DFT results

Q: What does DFT-PBE give for Cd2CeIn3Rh (P-4m2, tetragonal)?
A: The largest atomic spin magnetic moment is 0.662 μ_B.

Task: estimate the DFT-r2SCAN result for Mn5B3O9F (Cm).
Answer: largest atomic spin magnetic moment 4.590 μ_B

Task: estimate the DFT-PBEsol result for diaboleite (Cl2CuH4O4Pb2).
Answer: largest atomic spin magnetic moment 0.603 μ_B

Task: estimate the DFT-HSE06 result for TiV2CN2 (P-6m2) (on the lattice of TiW2CN2).
Answer: largest atomic spin magnetic moment 0.679 μ_B

Q: What does DFT-HSE06 give for Rb2MnF6 (Fm-3m)?
A: The largest atomic spin magnetic moment is 2.892 μ_B.

Q: What does DFT (LDA) give for a (001)-cut slab of gadolinium antimonide (thickness t ≈ 9 Å)?
A: The largest atomic spin magnetic moment is 6.781 μ_B.

Task: estimate the DFT-r2SCAN result for a sheet of NiPSe2S (remark: not the ground state).
Answer: largest atomic spin magnetic moment 1.347 μ_B

Task: estimate the DFT-PBEsol result for HfO4V (I-4m2, tetragonal).
Answer: largest atomic spin magnetic moment 0.993 μ_B

Task: estimate the DFT-HSE06 result for Bi2ClErO4 (P4/mmm, tetragonal).
Answer: largest atomic spin magnetic moment 2.970 μ_B

Task: estimate the DFT-r2SCAN result for O6V3Zn (Cmmm, orthorhombic).
Answer: largest atomic spin magnetic moment 1.510 μ_B

Task: estimate the DFT-PBEsol result for YRu3SnSi (P-6m2) (+3.6% biaxial strain in the (0001) plane).
Answer: largest atomic spin magnetic moment 0.000 μ_B

Q: What does PBEsol+U give for CdFe2O4 (I41/amd) (+2% biaxial strain in the (001) plane)?
A: The largest atomic spin magnetic moment is 3.944 μ_B.

Task: estimate the DFT-PBEsol result for Fe3InO6 (R3, rhombohedral).
Answer: largest atomic spin magnetic moment 3.538 μ_B

Q: What does DFT-PBE give for B2CCr2 (Cmcm, orthorhombic)?
A: The largest atomic spin magnetic moment is 1.070 μ_B.

Task: estimate the DFT-PBEsol result for a neutral Al vacancy defect (site 3 of 3) in AlGaSb2 (P3m1, trigonal) (supercell of 36 atoms).
Answer: largest atomic spin magnetic moment 0.086 μ_B

Q: What does DFT (LDA) give for a two-dimensional structure of vanadium ditelluride?
A: The largest atomic spin magnetic moment is 0.682 μ_B.

Task: estimate the HSEsol result for HgMn2Te3 (I-4m2, tetragonal) (collinear AFM, moments changing sign from one (110) plane to the next).
Answer: largest atomic spin magnetic moment 4.383 μ_B

Task: estimate the DFT-HSE06 result for CrVS4 (Imma) (at 2 GPa).
Answer: largest atomic spin magnetic moment 2.658 μ_B

Q: What does r2SCAN+rVV10 give for Cr2OSBr2 (Pmm2)?
A: The largest atomic spin magnetic moment is 3.083 μ_B.

Task: estimate the DFT-HSE06 result for Cd3MnSe4 (Pmm2, orthorhombic).
Answer: largest atomic spin magnetic moment 4.392 μ_B

Q: What does DFT-r2SCAN give for the (110) rock-salt gadolinium monosulfide surface (9.8 Å thick) (remark: not the ground state)?
A: The largest atomic spin magnetic moment is 7.121 μ_B.

Task: estimate the DFT-r2SCAN result for AgCuTiW (P4mm, tetragonal) (remark: doubtful).
Answer: largest atomic spin magnetic moment 0.609 μ_B

Q: What does revPBE give for B2 CuZr (remark: doubtful)?
A: The largest atomic spin magnetic moment is 0.316 μ_B.

Q: What does DFT-r2SCAN give for a neutral interstitial H atom in Al2N3Sc (P-3m1, trigonal) (supercell of 36 atoms)?
A: The largest atomic spin magnetic moment is 0.166 μ_B.

Q: What does DFT-r2SCAN give for Cu2La2O10V3 (I4/mmm, tetragonal)?
A: The largest atomic spin magnetic moment is 1.050 μ_B.

Experiment gives unstrained CoRh2O4 (cubic spinel, Fd-3m) an ordered moment of 3.11 μB (for Co, 4 K, neutron powder diffraction).
Task: estimate the DFT-r2SCAN result for CoRh2O4 (Fd-3m) (+1% biaxial strain in the (001) plane).
Answer: largest atomic spin magnetic moment 2.562 μ_B, total energy per atom referenced to zero strain 1.490 meV atom⁻¹ and ⟨σ∥⟩ (tension positive) 2.415 GPa

Q: What does DFT-r2SCAN give for FeO17Rb3Ti7 (Cm, monoclinic)?
A: The largest atomic spin magnetic moment is 4.120 μ_B.

Task: estimate the RPBE result for CoF4Fe (Cmmm, orthorhombic) (remark: doubtful: the moment doesn't fit the electron count, so bands are partly filled on this k-mesh).
Answer: largest atomic spin magnetic moment 3.724 μ_B

Q: What does BLYP give for CoGeLa2MnSi (Pmm2, orthorhombic) ((1+1) SL)?
A: The largest atomic spin magnetic moment is 0.767 μ_B.

Task: estimate the r2SCAN+rVV10 result for a two-dimensional structure of Bi2MnTe4 (2L, θ = 0°, Te aligned over a deeper Te atom).
Answer: largest atomic spin magnetic moment 4.334 μ_B

Task: estimate the DFT-PBE result for Suzuki phase Cl8MnNa6.
Answer: largest atomic spin magnetic moment 4.354 μ_B

Q: What does DFT (LDA) give for a two-dimensional structure of cobalt chloride (bilayer, 180° twist, Cl above subsurface Cl)?
A: The largest atomic spin magnetic moment is 2.403 μ_B.